Calculated properties

According to DFT (PBE), a 2D form of vanadium ditelluride (on the lattice of MoTe2) (remark: doubtful: so small a gap may close between the k-points) has a computed band-gap energy of 0.06 eV.

According to HSE06 hybrid DFT, beta-HfNBr in R-3m has a computed band-gap energy of 2.82 eV.

At the HSE06 hybrid DFT level, AuScS2 in R-3m, #166 shows a computed band-gap energy of 2.07 eV.

According to GW (G₀W₀@PBE), c-boron phosphide (at 5 GPa) has a computed band-gap energy of 1.93 eV. Measurements on BP (zinc blende, F-43m) at ambient pressure find a band gap of 2.02 eV (single crystal, 298 K, indirect, photo-emf at Au contact).

According to DD-r2SCANH with spin-orbit coupling, AlRh(BO3)2 in R-3, #148 has a computed band-gap energy of 5.05 eV.

According to B3LYP, Sc2GaAl2Sb5 in Cm (Cm order with 50% unlike pairs) has a computed band-gap energy of 1.81 eV.

According to DFT (PBEsol), ordered Hf0.5Ti0.5N in P-6m2, #187 (+1.5% shear strain between [11-20] and [1-100]) has a computed band-gap energy of 0.00 eV.

At the HSE06 hybrid DFT level, chalcopyrite LiInTe2 in I-42d shows a computed band-gap energy of 2.31 eV. Experiment gives it a band gap of 1.5 eV (tetragonal, direct).

At the r2SCAN+rVV10 level, CsAgTe in P4/nmm, #129 shows a computed band-gap energy of 1.28 eV.

At the HSE06 hybrid DFT level, the (11-20) facet of ordered AlP0.5Sb0.5 in R3m, #160 (18.5 Å film) shows a computed band-gap energy of 0.88 eV.

At the HSE06 hybrid DFT level, lithium sodium sulfate in Cc, #9 shows a computed band-gap energy of 7.22 eV.

At the r2SCAN meta-GGA level, CsCd3AlTe5 in Cm, #8 shows a computed band-gap energy of 1.12 eV.

According to GW (G₀W₀@PBE), Ga2AlPSb2 in I-4m2, #119 has a computed band-gap energy of 1.10 eV.

According to DFT (PBEsol), the (10-10) facet of ScNbC2 in R-3m, #166 (3.7 Å film) (remark: doubtful: the gap is so narrow that the bands may be crossed or inverted) has a computed band-gap energy of 0.14 eV.

At the r2SCAN meta-GGA level, GaSi2As in P3m1 shows a computed band-gap energy of 0.59 eV.

According to AM05, half-Heusler ScNiSb in F-43m, #216 (+0.5% biaxial strain in the (111) plane) has a computed band-gap energy of 0.30 eV. Experiment gives unstrained ScNiSb (F-43m) a band gap of 0.38 eV (Arrhenius fit of resistivity).